Within r2SCAN, Zn2Ag4Mg2Ba3 in P-3m1 is found to have an energy of formation of -0.16 eV per atom.

Rh2PdTe2 in Ibam was studied in r2SCAN, where its energy of formation equals -0.30 eV per atom.

Within r2SCAN+rVV10, C6H7N3O in C2/c is found to have an energy of formation of -0.09 eV per atom.

Within r2SCAN, SnZnMn in P4/nmm (remark: not the ground state) is found to have an energy of formation of -0.05 eV per atom.

TiV2Rh9 in P-3m1 was studied in HSE06, where its energy of formation equals -0.61 eV per atom.

Within r2SCAN+rVV10, GaOF in Pna21 (spin-restricted) is found to have an energy of formation of -2.44 eV per atom.

Within r2SCAN+rVV10, Bi3Sb in R-3m is found to have an energy of formation of 0.00 eV per atom.

Within r2SCAN, SnGa2LiSb in P-4m2 is found to have an energy of formation of -0.24 eV per atom.

gallium monophosphide in P-6m2 was studied in LDA, where its energy of formation equals 0.06 eV per atom. In experiments on GaP (F-43m), the formation enthalpy is -103 kJ/mol (from red phosphorus, at 298 K, by solution calorimetry in liquid tin).

Within r2SCAN, MgCa5 in C2/m is found to have an energy of formation of -0.01 eV per atom.

TiInNiSe3 in P21/m was studied in r2SCAN, where its energy of formation equals -0.80 eV per atom.

Al3Fe2Mn in P4/mmm was studied in HSE06 (remark: doubtful: it relaxed to a cell whose proportions differ from the given one's by over 8%), where its energy of formation equals -0.08 eV per atom.

FrLaF4 in Pnma was studied in r2SCAN, where its energy of formation equals -3.94 eV per atom.

K4P4O12·2H2O in P-1 was studied in r2SCAN, where its energy of formation equals -2.12 eV per atom. When K2H2P2O7 (phase not stated) is measured, the formation enthalpy is -2815.8 kJ/mol, or -2.2449 eV/atom (298 K).

NpK3Cl7 in Cm was studied in r2SCAN+rVV10, where its energy of formation equals -2.27 eV per atom.

ZrBi2CaO6 in R-3 was studied in optB88-vdW, where its energy of formation equals -2.50 eV per atom.